First-principles data

| Compound | Space group | Case | Theory | Remark | Result | experiment |
|---|---|---|---|---|---|---|
| Hf3 O8 Sr2 | C2/m, #12 | negative charge carriers (e⁻) | HSE06 + SOC | - | peak thermoelectric power factor per relaxation time at 300 K 10 ×10¹⁰ W/(m K² s); peak thermoelectric power factor per relaxation time at 600 K 27 ×10¹⁰ W/(m K² s); peak thermoelectric power factor per relaxation time at 900 K 44 ×10¹⁰ W/(m K² s) | - |
| Pd3 Ti1 (20-21) surface | P6_3/mmc, #194 | - | r2SCAN meta-GGA | - | surface formation energy 1.9 J/m2 | - |
| vanadium disilicide | I4/mmm, #139 | - | r2SCAN meta-GGA | metallic, and in good metals electrons carry most of the heat | Pugh's ductility index (B/G) 1.36; longitudinal acoustic velocity 8.85 km s⁻¹; S-wave velocity VS 5.39 km s⁻¹; Debye sound velocity vD 5.96 km s⁻¹; characteristic Debye temperature Θ 763 K; minimum lattice thermal conductivity 2.0 W m⁻¹ K⁻¹ | VSi2 (P6222): transverse speed of sound 5.535 km/s (ultrasonic), Debye temperature 665 K (calorimetric, low-temperature specific heat); VSi2 (P6422): longitudinal speed of sound 8.76 km/s (by ultrasonic measurement) |
| La2MnRh4Sb3 | P-4m2 | - | r2SCAN meta-GGA | - | principal component of the electric field gradient at the lanthanum site 2.07 ×10²¹ V/m²; η of the EFG at La 0.70; magnitude of the La quadrupole coupling constant 10.3 MHz; highest NQR transition frequency for La 2.09 MHz; principal component of the electric field gradient at the manganese site 3.22 ×10²¹ V/m²; η of the EFG at Mn 0.08 | - |
| CuWO4 | P-1 | (001) surface, ending in half a plane of O over WO2 | r2SCAN meta-GGA | - | depth of empty surface states below the conduction band minimum 0.51 eV; tensile surface stress τ averaged over in-plane directions 1.1 N/m | - |
| hexagonal chromium antimonide (10-10)/orthorhombic sodium pentasulfide (110) | - | - | r2SCAN+rVV10 | - | shortest nearest-neighbor distance across the interface 2.28 Å; dipole potential step across the interface 1.29 eV | - |
| Mo2 Na1 Np1 O8 | I-4, #82 | - | r2SCAN meta-GGA | - | in-plane (ab) hole effective mass 7.5 m₀; mh* (∥ c) 8.9 m₀ | - |
| strontium hafnate | R-3c, #167 | - | r2SCAN, of the electrons alone, at long wavelengths | - | birefringence 0.027; refractive index n 2.019 | - |
| Ba28Al11 | Imm2 | - | r2SCAN meta-GGA | - | E_form -0.1 eV/atom | - |
| F3 P1 S4 Sn3 | R3, #146 | - | r2SCAN meta-GGA | - | highest linear electro-optical (Pockels) coefficient 10.4 pm/V; (n³r)_max 95.2 pm/V; largest electro-optic n³r normalised to the permittivity along the field 7.19 pm/V | - |
| Bi2SbAs | R3m | - | r2SCAN+rVV10 | - | average atomic basin volume of bismuth from Bader analysis 31.8 Å³; average atomic basin volume of antimony from Bader analysis 36.1 Å³; average atomic basin volume of arsenic from Bader analysis 28.1 Å³ | - |
| Br5 Cs2 Mo1 O1 | I4mm, #107 | - | GGA-PBEsol | - | directionally averaged hole effective mass (harmonic mean) 2.116 m₀; maximum local spin moment 0.435 μ_B | - |
| α-nickel diphosphate | - | - | r2SCAN+U | - | elastic tensor component C44 65.6 GPa; elastic tensor component C55 66.1 GPa; elastic tensor component C66 81.2 GPa; elastic tensor component C15 -18.5 GPa; elastic tensor component C25 -23.8 GPa; elastic tensor component C35 6.7 GPa | - |
| rock-salt SrO | Fm-3m | +0.8% biaxial strain in the (001) plane | r2SCAN+D3(BJ)-ATM | - | lowest zone-center optical phonon frequency (negative if imaginary) 202.2 cm^-1; mean electronic dielectric constant ε∞ 3.515; long-wavelength refractive index n∞ averaged over polarisation directions 1.875; linear birefringence (e-ray index minus o-ray index) 0.002 | unstrained SrO (Fm-3m): electronic permittivity 3.3 (from n squared); unstrained SrO (rock-salt, Fm-3m): refractive index 1.87 (at 589 nm) |
| Br6 Cs1 Hg1 Ru1 | C2, #5 | - | r2SCAN+rVV10 | - | hull distance 72 meV per atom; atomisation energy per atom 2.68 eV/atom; density 4.60 g/cm^3; formation enthalpy with spin-orbit coupling -0.773 eV/atom | - |
| MgPbSnS3 | P3m1 | - | PET-OMat-S (machine-learned potential) | - | compression modulus 58 GPa | - |